Simulation summary

* Li2ScGaS4 [#82]: r²SCAN+D3(BJ)-ATM low-frequency dielectric constant 7.4
* amorphous Be0.8Al0.2O1.1/4H-SiC heterojunction: r²SCAN with hybrid band edges (remark: a learned potential made the glass) valence band lineup (4H-SiC measured from Be0.8Al0.2O1.1) 3.061 eV
* Ag2CuInS4 [I-4]: r²SCAN elastic stiffness C11 77.7 GPa, elastic stiffness C12 68.8 GPa, elastic stiffness C13 63.2 GPa, elastic stiffness C33 69.9 GPa, elastic stiffness C44 16.9 GPa, elastic stiffness C66 24.9 GPa
* AgCuHgSiS4 [I-4]: r²SCAN with HSE06 band edges (remark: only lower bounds) n-type doping limit below the CBM 0.49 eV
* BiMoN3 [#63], (001) in-plane biaxial strain of -1%: GGA-PBEsol lowest zone-centre optic mode frequency (negative when imaginary) 28.29 cm⁻¹
* CuZnGe2O6 [#15]: r²SCAN+U modulus of the zinc nuclear quadrupole coupling e²Qq/h 9.13 MHz, highest nuclear quadrupole resonance frequency of zinc 2.56 MHz, electric field gradient (EFG) Vzz at germanium nuclei -8.82 ×10²¹ V/m², Ge quadrupolar asymmetry parameter ηQ 0.35, modulus of the germanium nuclear quadrupole coupling e²Qq/h 41.8 MHz, highest nuclear quadrupole resonance frequency of germanium 6.90 MHz
* Sr3AgGa [#63]: r²SCAN+rVV10 unscreened free-electron (Drude) plasma energy 3.06 eV, minimum unscreened plasma energy over polarizations 2.77 eV, lowest volume plasmon energy Ep 9.59 eV, −Re(ε)/Im(ε) at a wavelength of 633 nm 0.74, solar absorptance of an opaque sample 39 %, visible light transmittance of a 10 nm film 49 %
* EuAgAs [#194]: r²SCAN shortest Ag–As bond length 2.61 Å, shortest Eu–Ag bond length 3.29 Å
* boron sulfide (B2S3) [#36], ε_[100] = +1%, uniaxial: DFT-LDA volume per atom 13.7 Å3/atom [experiment: unstrained B2S3 (P21/c): volume 20.04 Å³/atom (diffraction)]
* Y6Ir2Te3Se [#12]: r²SCAN+rVV10 number of electrons in occupied 5p states per Te atom 4.6, tellurium 5p band centre (filled states only, Fermi level at zero) -3.54 eV, number of electrons in occupied 4p states per Se atom 4.7, selenium 4p band centre (filled states only, Fermi level at zero) -4.63 eV
* YH2(110)/As2Te3(001) junction: r²SCAN+rVV10 shortest interatomic distance across the interface 2.72 Å, interface dipole barrier -2.35 eV
* Co3Zn2Ge [#12]: r²SCAN G-modulus 87.0 GPa, E-modulus 220 GPa, Poisson's coefficient ν 0.26, D_calc 9.05 g/cc, bulk modulus (K) 155 GPa, AU 0.93
* GaSb(100)/CuAlTe2(001) junction, coincidence cell 2: r²SCAN+rVV10 shortest interatomic distance across the interface 2.51 Å
* GdPS [#62], temperature: 600 K: r²SCAN force from third-order IFCs as % of that from second-order IFCs at classical thermal displacements 23, percent of heat-carrying phonon scattering due to four-phonon processes 8, percentage contribution of tunneling to thermal conductivity 7
* BaLa2Ni9 [#166]: r²SCAN magnetization 0.098 T, degree of spin polarisation at the Fermi energy -33 %
* ScInO3 [#62], electrons: HSE06+SOC Seebeck coefficient S at T = 900 K and doping concentration 1e+18 cm⁻³ -524 μV/K, Seebeck coefficient S at T = 900 K and doping concentration 1e+19 cm⁻³ -328 μV/K, Seebeck coefficient S at T = 900 K and doping concentration 1e+20 cm⁻³ -148 μV/K